Calculated properties

## rhombohedral Mo6 S8 Sn1 in R$\bar{3}$, rhombohedral
HSE results
computed band gap: 0.00 eV
lab value: band gap 0 eV (a metal, no gap)

## Pt2Mg3In in Pn-3m
MS-PBEl results
computed band gap: 0.00 eV

## Li2CuPtO4 in P2/m
HSE results
computed band gap: 3.10 eV

## cubic Cl6 Hg2 Tl1 U1 in Fm$\bar{3}$m, cubic
HSE results
computed band gap: 1.85 eV

## triclinic K4 Se6 Si1 Sn1 in P1, triclinic
HSE results
computed band gap: 2.85 eV

## rhombohedral Al1 B1 N2 in R3m, rhombohedral, (11$\bar{2}$0)-oriented surface, 4.3 Å slab
r²SCAN results
computed band gap: 1.63 eV

## orthorhombic Co1 O6 Si2 Zn1 in Pbca, orthorhombic
HSE results
computed band gap: 4.92 eV

## monoclinic C1 Ta1 W1 in Cm, monoclinic
HSE results
computed band gap: 0.00 eV

## triclinic B1 S1 Se1 in P$\bar{1}$, triclinic
HSE results
computed band gap: 2.66 eV

## Li2PbP2O7 in R32
HSE results
computed band gap: 5.92 eV

## monoclinic La2 Se6 Tl3 U1 in C2/m, monoclinic
r²SCAN+rVV10 results
computed band gap: 0.82 eV

## orthorhombic Cu1 P1 Se2 in Pnma, orthorhombic
r²SCAN results
computed band gap: 0.00 eV

## Mn3Ta8S16 in Pmna
r²SCAN+rVV10 results
computed band gap: 0.00 eV

## orthorhombic Al5 As1 P1 Sb3 in Imm2, orthorhombic, under an applied pressure of 3 GPa
evGW0@r²SCAN results
computed band gap: 1.65 eV

## iridarsenite (iridium diarsenide) in P2$_1$/c, monoclinic, structure from r2SCAN relaxation
r²SCANh results
computed band gap: 1.34 eV
lab value: optical gap 1.0 eV (298 K, approximate)

## orthorhombic Ag3 Te4 V1 in Pmn2$_1$, orthorhombic
HSE results
computed band gap: 0.61 eV

## triclinic F5 H2 Hg1 in P1, triclinic
HSE results
computed band gap: 2.26 eV

## monoclinic C$_{13}$H$_9$NO$_2$ in P2$_1$, monoclinic
HSE results
computed band gap: 3.15 eV

## orthorhombic Rb1 S3 Sb1 in Pca2$_1$, orthorhombic
HSE results
computed band gap: 2.66 eV

## monoclinic La1 Mg2 O6 Ta1 in P2$_1$/c, monoclinic
DD-PBE0+SOC results
computed band gap: 6.28 eV

## tetragonal Fe2 Sc1 Si2 in I4/mmm, tetragonal
r²SCAN results
computed band gap: 0.00 eV

## rhombohedral thallium hexafluoroarsenate in R$\bar{3}$, rhombohedral, biaxially strained by +3% in the (11$\bar{2}$0) plane, cell otherwise fixed
r²SCANh results
computed band gap: 6.40 eV

## tetragonal Co1 Cr1 Pt2 in P4/mmm, tetragonal, +4.5% biaxial strain parallel to (001)
r²SCAN results
computed band gap: 0.00 eV

## TiCo4Al3 in P4/mmm
r²SCAN results
computed band gap: 0.00 eV